{"formula": "CaBr2·2H2O", "sg": "C2/m", "xc": "r2SCAN+D3", "energy of formation [eV per atom]": -1.51}
{"formula": "LiCdP", "sg": "F-43m", "case": "cell parameters taken from LiZnP", "xc": "GW (G0W0@PBE)", "calculated band gap [eV]": 1.58, "measured": "unstrained LiCdP (half-Heusler, F-43m): band gap 1.3 eV"}
{"formula": "ordered Sn₀.₂₅Si₀.₇₅", "sg": "Fmm2", "xc": "PBE", "volume [Å³ per atom]": 25.2}
{"formula": "BaAl₂Si₂", "sg": "I4/mmm", "xc": "r²SCAN", "volume [Å³ per atom]": 23.0, "measured": "BaAl2Si2 (Pnma): volume 23.12 Å³/atom (10 K, diffraction)"}
{"formula": "LiAuS", "sg": "Cmcm", "xc": "r2SCAN+rVV10", "net moment [μB per atom]": 0.00}
{"formula": "cubic BAs", "sg": "F-43m", "case": "(001) plane strained biaxially by +3%", "xc": "GW (G0W0@PBE)", "calculated band gap [eV]": 1.15, "measured": "unstrained BAs (zincblende, F-43m): band gap 1.83 eV (single crystal, UV-Vis transmission)"}
{"formula": "BaCuAg", "sg": "Pmma", "xc": "r²SCAN", "density [g/cm³]": 6.27, "energy above competing phases [meV/atom]": 46, "cohesive energy [eV/atom]": 3.07, "states at Fermi level [per eV per atom]": 0.41}
{"formula": "Li₄P", "sg": "I4₁/amd", "xc": "r²SCAN", "density [g/cm³]": 0.95, "energy above competing phases [meV/atom]": 157, "cohesive energy [eV/atom]": 2.42, "states at Fermi level [per eV per atom]": 0.13}
{"formula": "NaLiMnSe₂", "sg": "P3m1", "xc": "r²SCAN", "density-of-states mass of the electrons [mₑ]": 5.21, "electron mass in the lightest direction [mₑ]": 1.29, "electron mass in the heaviest direction [mₑ]": 41.02, "electrons' distance to the next band at their edge [eV]": 0.19, "density-of-states mass of the holes [mₑ]": 2.14, "hole mass in the lightest direction [mₑ]": 0.89}
{"formula": "BaNi4O8", "sg": "R-3m", "xc": "r2SCAN+U", "density [g/cm³]": 4.68, "energy above competing phases [meV/atom]": 41}
{"formula": "PbO", "sg": "Cmcm", "xc": "PBE", "energy of formation [eV per atom]": -1.04, "measured": "PbO (red, P4/nmm): formation enthalpy -52.4 kcal/mol (298 K)"}
{"formula": "Pd₂CuZn", "sg": "Fm-3m", "xc": "PBEsol", "resistivity at 300 K of a square wire 8 nm wide [μΩ cm]": 30.7}
{"formula": "AgCuRu", "sg": "P3m1", "xc": "r²SCAN", "elastic constant C13 [GPa]": 103.7, "elastic constant C33 [GPa]": 264.9, "elastic constant C44 [GPa]": 49.98, "Drude plasma energy (mean over directions) [eV]": 6.189, "Drude plasma energy (in the basal plane) [eV]": 6.834, "Drude plasma energy (along c) [eV]": 4.640}
{"formula": "Li₂BaSnSe₄", "sg": "I-42m", "xc": "r2SCAN+rVV10", "energy of formation [eV per atom]": -1.36}
{"formula": "CaP₂O₆", "sg": "P4₁2₁2", "case": "spin polarisation off", "xc": "r²SCAN", "energy of formation [eV per atom]": -2.69, "measured": "CaP2O6 (amorphous): formation enthalpy -587 kcal/mol (298 K, glassy)"}
{"formula": "Ba₂Ge₃AsF₂", "sg": "P4mm", "case": "wavelength: 633, thickness: 10", "xc": "PBEsol", "chroma C*": 4, "share of sunlight that a flat surface absorbs [%]": 53, "share of daylight that a film 10 nm thick passes [%]": 51, "width of the hyperbolic range of photon energy [eV]": 0.69}
{"formula": "Y₃O₄Cl", "sg": "Cmcm", "xc": "HSE06", "net moment [μB per atom]": 0.00}
{"formula": "Sr₂ZrSnO₆", "sg": "P4mm", "xc": "rigid-ion Morse (force field)", "elastic constant C44 [GPa]": 79.06, "Poisson's ratio (Hill average)": 0.257, "longitudinal speed of sound in a polycrystal [km/s]": 7.217, "transverse speed of sound in a polycrystal [km/s]": 4.125, "elastic Debye temperature [K]": 566.8}
{"formula": "NaFe2OsO6", "sg": "R3", "xc": "r2SCAN+rVV10", "energy of formation [eV per atom]": -1.53}
{"formula": "Ba₂SrNbO₅(OH)", "sg": "Cm", "xc": "r²SCAN", "volume [Å³ per atom]": 15.2}
{"formula": "TbTaO4", "sg": "P2/c", "xc": "HSE06", "remark": "4f levels left out", "calculated least direct gap [eV]": 6.11, "measured": "TbTaO4 (C2/c): band gap 4.0 eV (optical transmittance)"}
{"formula": "Pb₆S₃SeTe₂", "sg": "P2/m", "xc": "r²SCAN", "remark": "doubtful", "hole mass (harmonic mean over directions) [m_e]": 0.132}
{"formula": "Rb₂GeBr₆", "sg": "Fm-3m", "xc": "HSEsol", "volume [Å³ per atom]": 31.7}
{"formula": "vacancy-ordered double perovskite K₂PdBr₆", "xc": "r2SCAN+rVV10", "energy of formation [eV per atom]": -1.11}
{"formula": "YGaN₂", "sg": "P-4m2", "case": "(110) plane strained biaxially by -0.75%", "xc": "PBE", "calculated band gap [eV]": 0.44}
{"formula": "LiZn₂BO₄", "sg": "I-42m", "xc": "HSE06", "calculated least direct gap [eV]": 4.93}
{"formula": "Bi4Co3MnO12", "sg": "P1", "xc": "r²SCAN", "density [g/cm³]": 8.13, "energy above competing phases [meV/atom]": 87, "cohesive energy [eV/atom]": 4.37, "states at Fermi level [per eV per atom]": 0.12}
{"formula": "SnSSe", "sg": "P-3m1", "case": "(0001) plane strained biaxially by +1%", "xc": "r2SCAN+rVV10", "hole mass (harmonic mean over directions) [m_e]": 0.626}
{"formula": "Sr₂CoCrO₅", "sg": "Pmc2₁", "xc": "r2SCAN+U", "energy of formation [eV per atom]": -2.41}
{"formula": "NaHS", "sg": "Ama2", "xc": "r²SCAN", "energy of formation [eV per atom]": -0.81, "measured": "NaHS (R-3m): formation enthalpy -56.76 kcal/mol"}
{"formula": "TlTeO3F3", "sg": "R3", "xc": "r2SCAN+rVV10", "net moment [μB per atom]": 0.00}
{"formula": "Sn₂OF₂", "sg": "C2/m", "case": "window: 120 400", "xc": "r²SCAN", "strongest Raman line between 120 and 400 cm⁻¹ [cm⁻¹]": 206, "scattering efficiency of the strongest Raman line between 120 and 400 cm⁻¹ [10⁻⁹ per cm and steradian]": 343.9, "scattering efficiency of all the Raman lines between 120 and 400 cm⁻¹, longitudinal ones aside [10⁻⁹ per cm and steradian]": 1067.4, "share of the strongest Raman line between 120 and 400 cm⁻¹ in the spectrum's area [%]": 21, "highest vibration at Γ, without the longitudinal shift [cm⁻¹]": 630}